First-principles data

[r²SCAN] Sc8CSe3S4 in R-3m: maximum ρλ over the transport axes = 22.7 ×10⁻¹⁶ Ω m²
[HSE06+D3] C22F14 in P21/c, -2% biaxial strain in the (010) plane: volume = 11.1 Å3/atom; vs experiment: unstrained C22F14 (P21/c): volume = 11.07 Å³/atom (173 K, diffraction)
[r2SCAN + spin-orbit coupling] CrNiIr6 in P4/mmm: magnetic anisotropy constant K = -2.08 MJ/m³, MCA energy = -0.71 meV per magnetic atom, spin magnetisation = 0.09 T
[r2SCAN+U] IrV3O9 in C2/c, (100) surface, ending in half a plane of Ir over O: lowest empty surface level below the bottom of the conduction band = 0.12 eV, scalar surface stress ½ Tr f (positive if tensile) = 0.3 N/m
[r2SCAN+rVV10] Ta3CSe3 in R-3: N_5d(E_F) of Ta in states/(eV·Ta atom) = 0.57, N_2p(E_F) of C in states/(eV·C atom) = 0.13, N_4p(E_F) of Se in states/(eV·Se atom) = 0.24
[r2SCAN+rVV10] Ca5MgSe6 in C2/m: VB1–VB2 splitting = 0.00 eV
[r²SCAN] Sc2Ni in Fd-3m: shear modulus of elasticity = 31.1 GPa, elastic modulus = 83.7 GPa, Poisson's ratio σ = 0.35, ρ_calc = 4.50 g/cm³, bulk modulus (K) = 90.4 GPa, universal anisotropy = 0.18
[r²SCAN] K3TcO2(CN)4 in P-1: elastic stiffness C11 = 31.2 GPa, elastic stiffness C12 = 18.9 GPa, elastic stiffness C13 = 12.3 GPa, elastic stiffness C22 = 39.2 GPa, elastic stiffness C23 = 19.9 GPa, elastic stiffness C33 = 31.6 GPa
[r²SCAN] YCu4Zn in F-43m: Fermi-level density of states = 0.43 per eV per atom
[r2SCAN+rVV10 and r2SCAN] Ga2Te2Se in Cc (remark: signs depend on the cell's orientation): piezoelectric coefficient e31 = 0.02 C m⁻², piezoelectric coefficient e32 = -0.04 C m⁻², piezoelectric coefficient e33 = 0.25 C m⁻², piezoelectric coefficient e35 = -0.02 C m⁻²
[r2SCAN + spin-orbit coupling] NaLi2AsF6 in R3: magnitude of the valence-band spin splitting = 2 meV, spin splitting of the conduction band = 6 meV, spin-splitting parameter α of the conduction band = 0.08 eV Å
[r2SCAN+rVV10] Ba3In2Se6 in C2/c: Pugh's ductility index (B/G) = 1.94, speed of sound (longitudinal) = 3.16 km/s, transverse speed of sound = 1.75 km/s, Debye sound velocity v_D = 1.95 km/s, Debye temperature = 183 K, minimum lattice contribution to the thermal conductivity = 0.37 W/m-K